Computed values

crystal, space group, system, functional, remark, result, lab value
Tl2Nb3Br9, C2/m, -, r2SCAN+rVV10, -, elastic constant (C11) 34.8 GPa; elastic constant (C12) 25.3 GPa; elastic constant (C13) 12.5 GPa; elastic constant (C22) 28.2 GPa; elastic constant (C23) 9.3 GPa; elastic constant (C33) 40.0 GPa, -
KO6Sc4, P2_1/m, -, "r2SCAN, with faces that a learned potential relaxed and DFT didn't", -, "formation energy of a 5 nm particle, from slabs that a learned potential relaxed and DFT didn't -3.285 eV per atom", -
Br6CsSmSr, P-31c, -, r2SCAN+rVV10, -, electron density of states mass 14 m_e; effective density of conduction states at 300 K 1.3e+21 per cm³; distance to the next conduction band 0.00 eV; hole mass 5.4 m_e; hole density of states mass 12 m_e; effective density of valence states at 300 K 1.1e+21 per cm³, -
bilayer with tungsten sulfoselenide on top of tin disulfide, -, -, r2SCAN+rVV10 with HSE06 band edges, this method failed a lab check: barrier for holes, hole barrier from the lower sheet into the upper -1.459 eV, -
Cr2GeZn, F-43m, -, r2SCAN meta-GGA, -, volume 14.4 Å³ per atom, -
AgBaLaS2Se, Cmcm, free holes, HSE06 + SOC, -, highest power factor over relaxation time (300 K) 6.7 ×10¹⁰ W/(m K² s); highest power factor over relaxation time (600 K) 17 ×10¹⁰ W/(m K² s); highest power factor over relaxation time (900 K) 26 ×10¹⁰ W/(m K² s), -
Ga12OS11, P321, -, HSE06+D3, -, net magnetic moment 0.00 μB per atom, -
LiSe2Y, R-3m, -, DFT (PBEsol), -, volume 22.2 Å³ per atom, -
C14H15O22S4Sc3, P-1, -, r2SCAN+rVV10, -, elastic constant (C11) 45.2 GPa; elastic constant (C12) 20.7 GPa; elastic constant (C13) 21.7 GPa; elastic constant (C22) 61.2 GPa; elastic constant (C23) 12.5 GPa; elastic constant (C33) 78.0 GPa, -
ZrMnFeSi2, I-4m2, -, r2SCAN meta-GGA, -, net magnetic moment 0.97 μB per atom, -
FeNi14As, P4/mmm, -, r2SCAN meta-GGA, -, site moments (Fe) 3.15 μB; site moments (As) 0.04 μB, -
Mo2Ni9Zn, P4/mmm, -, r2SCAN meta-GGA, -, reflectance (450 nm) 66 %; reflectance (550 nm) 67 %; reflectance (633 nm) 67 %; reflectance (650 nm) 67 %, -
AsIn3Se4Zn, P1, free holes, r2SCAN + SOC, -, Seebeck coefficient at 300 K (doping 1e+18 per cm³) 486 μV/K; Seebeck coefficient at 300 K (doping 1e+19 per cm³) 296 μV/K; Seebeck coefficient at 300 K (doping 1e+20 per cm³) 139 μV/K; Seebeck coefficient at 300 K (doping 1e+21 per cm³) 48 μV/K, -
VFe4Pd, F-43m, -, DFT (PBEsol), doubtful, elastic constant C44 131.9 GPa; largest spin moment on one atom 1.754 μB; Poisson's ratio (Hill average) 0.259; longitudinal speed of sound in a polycrystal 6.330 km/s; transverse speed of sound in a polycrystal 3.612 km/s; elastic Debye temperature 525.7 K, -
O8P2SnSr, C2/c, -, r2SCAN meta-GGA, -, shear modulus 46.1 GPa; Young's modulus 115 GPa; Poisson ratio 0.24; density 4.10 g/cm³; hydrostatic bulk modulus 67.0 GPa; universal anisotropy index 0.73, "density 4.146 g/cm³ (single crystal, 298 K, X-ray density, single-crystal X-ray diffraction)"
CuSeO4 (copper selenate), P2_1/m, -, r2SCAN meta-GGA, -, largest spin moment within a sphere 0.69 μB; best other order less best altermagnet -1.0 meV per magnetic atom, "CuSeO4 (Pnma): ordered moment 0.9 μB (for Cu, give or take 0.1, at 7.2 K, by neutron diffraction, on a powder)"
K3SiSe3, C2/m, -, r2SCAN+rVV10, -, elastic constant (C44) 17.5 GPa; elastic constant (C55) 17.3 GPa; elastic constant (C66) 9.0 GPa; elastic constant (C15) 5.3 GPa; elastic constant (C25) -0.2 GPa; elastic constant (C35) 3.8 GPa, -
LiS2Y, R-3m, -, r2SCAN meta-GGA, -, mean electron effective mass 0.49 electron masses, -
AsBiLa4Sb2, P2/m, -, HSE06 hybrid DFT, -, theoretical band gap 0.00 eV, -
BrHIU, R3m, -, r2SCAN+rVV10, -, exfoliation energy 14.4 meV/Å²; exfoliation energy 51 meV/atom; layer step in vacuum level 0.05 eV, -
Ag8Al, I4/mmm, (110) plane strained biaxially by -3%, DFT (PBEsol), without LO-TO splitting, highest zone-center phonon frequency 220 cm⁻¹, -
post-spinel lithium manganese oxide, -, -, r2SCAN+U, -, largest atomic moment 3.31 μB; magnetisation 1.22 T; lead of parallel spins over the best other order 5.3 meV per magnetic atom, -
Hf3LuPt4Sn4, P-43m, (221)-oriented surface, r2SCAN meta-GGA, -, surface energy 1.78 J/m², -
K3O6PaPb2, P-3m1, -, r2SCAN meta-GGA, -, mean Bader basin volume (K) 19.7 Å³; mean Bader basin volume (Pb) 30.7 Å³; mean Bader basin volume (Pa) 15.5 Å³; mean Bader basin volume (O) 16.6 Å³, -
Bi3FO14Se5, P2_1, -, r2SCAN meta-GGA, -, mean longitudinal polar phonon 47 meV, -
Fr3RbTe2, P-4m2, -, r2SCAN+rVV10, -, field gradient Vzz (Rb) 0.50 ×10²¹ V/m²; field gradient's asymmetry (Rb) 0.00; quadrupole coupling size (Rb) 1.60 MHz; highest NQR line (Rb) 0.801 MHz; field gradient Vzz (Te) 3.28 ×10²¹ V/m²; field gradient's asymmetry (Te) 0.98, -
LiLaF4, I41/a, -, r2SCAN meta-GGA, -, formation energy -4.02 eV per atom, -
Cs2Nb2O7Ra, C2/m, -, r2SCAN + SOC, -, r2SCAN gap with the coupling 2.64 eV, -
Ba2MnZrS5, Cmc21, -, r2SCAN+rVV10, -, volume 25.0 Å³ per atom, -
In3La2Pt, P6_3/mmc, -, r2SCAN meta-GGA, -, interband ε2 (0.5 eV) 61; interband ε2 (0.75 eV) 52; interband ε2 (1 eV) 35; interband ε2 (1.25 eV) 27; interband ε2 (1.5 eV) 25; interband ε2 (2 eV) 25, -
BaS3Sn, Pm-3m, P = 12 GPa, r2SCAN meta-GGA, -, Poisson's ratio (Hill average) 0.301; longitudinal speed of sound in a polycrystal 5.926 km/s; transverse speed of sound in a polycrystal 3.163 km/s; elastic Debye temperature 373.7 K, -
Ba2TiAs3, Cmcm, -, r2SCAN+rVV10, -, states at the Fermi level per eV per atom of its element (Ba 5d) 0.11; states at the Fermi level per eV per atom of its element (Ti 3d) 1.01; states at the Fermi level per eV per atom of its element (As 4s) 0.006; states at the Fermi level per eV per atom of its element (As 4p) 0.12, -